TlNaRbF₃ in No. 11; r2SCAN; distance to the convex hull 59 meV atom⁻¹; cohesive energy of the solid 3.60 eV/atom; crystallographic density D_x 5.08 g/cm³; SOC-corrected formation energy -2.482 eV/atom
GaRh₃Ca₂ in No. 166; r2SCAN; position of the reflectivity dip 720 nm; reflectivity at the dip wavelength 59 %
CuKCsBr₄ in No. 11; r2SCAN+rVV10; b-axis hole mass m_h,b 0.44 m0; m_h* along [101] 12 m0
Ba₂PN₃ in No. 63; r2SCAN; average electron effective mass 0.68 m0
Cd₂Rb₂F₄BrCl in No. 107; MACE-MPA-0+D3(BJ) (machine-learned potential); volume 24.4 Å³/atom
PbUSiO6·H2O in P21/c; r2SCAN; compression modulus 69 GPa
Sc4MnZn3 in P4/mmm; r2SCAN; elastic shear modulus 45.6 GPa; E-modulus 114 GPa; Poisson's ratio ν 0.25; crystallographic density D_x 4.78 g/cm³; inverse volume compressibility 76.9 GPa; universal anisotropic index 1.2
IrNi₂MgC in No. 123; r2SCAN; magnitude of the Ni quadrupole coupling constant 23.4 MHz; highest ν_NQR(Ni) 12.1 MHz; V_zz at the C nucleus -1.38 ×10²¹ V/m²; asymmetry parameter of the electric field gradient at C 0.00
stannite-type MnCu₂GeTe₄; r2SCAN+rVV10; magnitude of the Mn quadrupole coupling constant 10.6 MHz; highest ν_NQR(Mn) 3.17 MHz; V_zz at the Ge nucleus 0.147 ×10²¹ V/m²; asymmetry parameter of the electric field gradient at Ge 0.70; magnitude of the Ge quadrupole coupling constant 0.697 MHz; highest ν_NQR(Ge) 0.111 MHz
BaCu2GeS4 in P3121; HSEsol; calculated minimum vertical gap between the valence and conduction bands 2.53 eV; vs lab value: band gap = 2.47 eV (powder)
LuRbSe₂ in No. 166; r2SCAN+rVV10; normalized first moment of the occupied Se 4p projected density of states about the VBM -1.75 eV
BiMgTiP₃O₁₂ in No. 161; r2SCAN; electron occupation of the 3p subshell per phosphorus atom 1.0; normalized first moment of the occupied P 3p projected density of states about the VBM -5.66 eV; electron occupation of the 2p subshell per oxygen atom 5.0; normalized first moment of the occupied O 2p projected density of states about the VBM -3.44 eV